{"compound": "aluminum nitride", "space_group": "F-43m", "system": "temperature: 300", "method": "Boltzmann equation in r2SCAN", "average lattice thermal conductivity at room temperature (r2SCAN) [W/(m K)]": 313, "lowest directional κL at room temperature (r2SCAN, phonon BTE) [W/(m K)]": 313.13, "ratio of maximum to minimum directional lattice thermal conductivity at room temperature from the Boltzmann transport equation with the r2SCAN functional": 1.00, "average relative linewidth ⟨Γ/ω⟩ at room temperature from the r2SCAN phonon Boltzmann equation [%]": 0.2, "off-diagonal share of the lattice thermal conductivity at room temperature from r2SCAN Boltzmann transport [%]": 1, "lab value": "AlN (phase not stated): thermal conductivity 266 W/(m K) (ceramic, 293 K, sintered 96 h at 1900 C with Y2O3, grain boundary phase eliminated, 0.04 wt% O, laser flash)"}
{"compound": "Al2GaN3", "space_group": "I4/mmm", "method": "PBEsol", "effective mass of electrons [m_e]": 0.45}
{"compound": "ZrPtGe", "space_group": "F-43m", "method": "GW (G0W0@PBE)", "calculated bandgap [eV]": 1.52}
{"compound": "Ce3ZrO8", "space_group": "Pm-3m", "method": "SevenNet-l3i5 (machine-learned potential)", "mean atomic volume [Å^3/atom]": 13.0}
{"compound": "Rb2Ni2F7", "space_group": "P4/mmm", "method": "r2SCAN+U", "magnetic moment per atom [μB/atom]": 0.27}
{"compound": "K2MnCl4", "space_group": "Cmce", "method": "r2SCAN+U+rVV10", "magnetic moment per atom [μB/atom]": 0.00}
{"compound": "Hg3CrSe2F6", "space_group": "P-3m1", "method": "r2SCAN+rVV10", "magnetic moment per atom [μB/atom]": 0.17}
{"compound": "wurtzite zinc telluride", "system": "under biaxial strain of -1.2% in the (0001) plane", "method": "HSE06@PBE", "calculated bandgap [eV]": 2.26, "lab value": "ZnTe (P63mc): band gap 2.3 eV (nanostructure, micro-photoluminescence of single nanowires at room temperature)"}
{"compound": "RbSb(BF4)F3", "space_group": "R3", "method": "HSE06", "calculated bandgap [eV]": 7.21}
{"compound": "GaAl2NP2", "space_group": "P3m1", "method": "HSE06@PBE", "calculated bandgap [eV]": 0.84}
{"compound": "CsCu2Si", "space_group": "R-3m", "method": "r²SCAN", "magnetic moment per atom [μB/atom]": 0.00}
{"compound": "δ-gallium selenide", "method": "r2SCAN+rVV10", "density [g/cc]": 5.03, "energy above the convex hull of competing phases [meV/atom]": -90, "cohesive energy [eV per atom]": 3.54, "lab value": "GaSe (hexagonal, P63/mmc): density 5.03 g/cm³"}
{"compound": "CsTaB2O6", "space_group": "Cc", "system": "gap: HSE06, wavelength: 589, thickness: 500", "method": "an independent-particle absorption spectrum (r2SCAN+rVV10, shifted to HSE06's gap)", "calculated energy of the absorption threshold above the fundamental gap [eV]": 0.38, "polarization-dependent absorption edge shift [eV]": 0.23, "linear absorption coefficient at a wavelength of 589 nm [per μm]": 0.00, "theoretical maximum solar cell efficiency for a film 500 nm thick [%]": 0.0, "optical constant n at 589 nm": 1.81, "refractive-index anisotropy at 589 nm": 0.034}
{"compound": "RbLiSe", "space_group": "P4/nmm", "method": "r²SCAN", "density [g/cc]": 3.57, "cohesive energy [eV per atom]": 3.00}
{"compound": "RbIn(OH)4", "space_group": "C2", "method": "PBEsol", "mean atomic volume [Å^3/atom]": 11.1}
{"compound": "GaAs:Zn ([Zn] = 10^16.8 cm⁻³, growth temperature 760 °C, anion share 0.5)", "method": "HSE (33% exact exchange) defect energies in mass action", "log10 of the hole concentration in cm⁻³": 16.78, "log₁₀(solubility/cm⁻³)": 19.85, "supersaturation (μ − μ_sat) [eV]": -1.26}
{"compound": "La3LuSe6", "space_group": "Pnnm", "method": "r2SCAN+rVV10", "ε(0)": 18.9}
{"compound": "KCrSe2", "space_group": "I-42d", "method": "r²SCAN", "density [g/cc]": 3.65, "energy above the convex hull of competing phases [meV/atom]": 188, "cohesive energy [eV per atom]": 3.29, "DOS at EF [per eV per atom]": 0.19}
{"compound": "InB3N4", "space_group": "P-43m", "method": "LDA", "calculated bandgap [eV]": 3.45}
{"compound": "ordered In0.5Ga0.5Se", "space_group": "R3m", "system": "sheet, 3-layer", "method": "PET-OMat-S+D3(BJ) (machine-learned potential)", "cleaving energy [J/m2]": 0.32}
{"compound": "K2PdF6", "space_group": "P-3m1", "method": "r2SCAN+rVV10", "magnetic moment per atom [μB/atom]": 0.00}
{"compound": "BaSbO3", "space_group": "Fm-3m", "method": "r²SCAN", "magnetic moment per atom [μB/atom]": 0.00}
{"compound": "rutile germania", "space_group": "P42/mnm", "system": "under biaxial strain of +1.5% in the (001) plane", "method": "PBE", "remark": "doubtful", "ε(0)": 17.3, "lab value": "unstrained GeO2 (P42/mnm): static permittivity 14.5 (single crystal, in the basal plane, infrared reflectance)"}
{"compound": "Zr3Al4C6", "space_group": "R-3m", "method": "PBE", "magnetic moment per atom [μB/atom]": 0.00}